[measured] Cs3PdF5 (tetragonal, P4/mbm, Z = 2, single crystal): volume of the conventional unit cell = 412 Å³
[measured] CePt (Cmcm, 8 atoms per cell, diffraction): volume of the conventional unit cell = 190 Å³
[measured] TiN (fcc, Fm-3m, Z = 4, bulk): volume of the conventional unit cell = 76 Å³
[measured] NaLiSO4 (P31c, Z = 6, 296 K, diffraction): volume of the conventional unit cell = 497 Å³
[measured] RbCaF3 (Pm-3m, Z = 1): volume of the conventional unit cell = 88 Å³
[measured] MnDy3AlS7 (P63, Z = 2): volume of the conventional unit cell = 490 Å³
[measured] Fe3N (ε, P6322, Z = 2): volume of the conventional unit cell = 83 Å³
[measured] TmPt2 (Fd-3m, Z = 8, diffraction): volume of the conventional unit cell = 431 Å³
[measured] TiO (face-centred cubic, Fm-3m, 8 atoms per cell): volume of the conventional unit cell = 73 Å³
[measured] Cs9Tl4O3 (I23, 64 atoms per cell, 298 K, diffraction): volume of the conventional unit cell = 2390 Å³
[measured] Mg17La2 (Th2Ni17 type, P63/mmc, 38 atoms per cell): volume of the conventional unit cell = 952 Å³
[measured] GeO2 (P42/mnm, 6 atoms per cell, powder): volume of the conventional unit cell = 56 Å³
[measured] K3Sb (Fm-3m, 16 atoms per cell, diffraction): volume of the conventional unit cell = 613 Å³
[measured] YbIr2 (Fd-3m, 24 atoms per cell, diffraction): volume of the conventional unit cell = 418 Å³
[measured] KTlF4 (P31, Z = 6, X-ray diffraction): volume of the conventional unit cell = 567 Å³
[measured] LiTaO3 (rhombohedral, R3c, hexagonal axes, 30 atoms per cell): volume of the conventional unit cell = 316 Å³
[measured] WSe2 (P63/mmc, 6 atoms per cell): volume of the conventional unit cell = 122 Å³
[measured] Ba10(PO4)6F2 (apatite, P63/m, 42 atoms per cell): volume of the conventional unit cell = 690 Å³
[measured] C6H15O2N4Cl (P1, Z = 2, 293 K, diffraction): volume of the conventional unit cell = 486 Å³
[measured] Cs2LiPrBr6 (elpasolite (cubic K2NaAlF6 type), Fm-3m, Z = 4, powder X-ray diffraction): volume of the conventional unit cell = 1410 Å³
[measured] CoCO3 (calcite type, R-3c, hexagonal axes, Z = 6): volume of the conventional unit cell = 282 Å³
[measured] GePtSe (Pca21, 12 atoms per cell): volume of the conventional unit cell = 219 Å³
[measured] KAgC2N2 (P-31c, 36 atoms per cell, diffraction): volume of the conventional unit cell = 829 Å³
[measured] NaSn (I41/acd, Z = 32, diffraction): volume of the conventional unit cell = 1900 Å³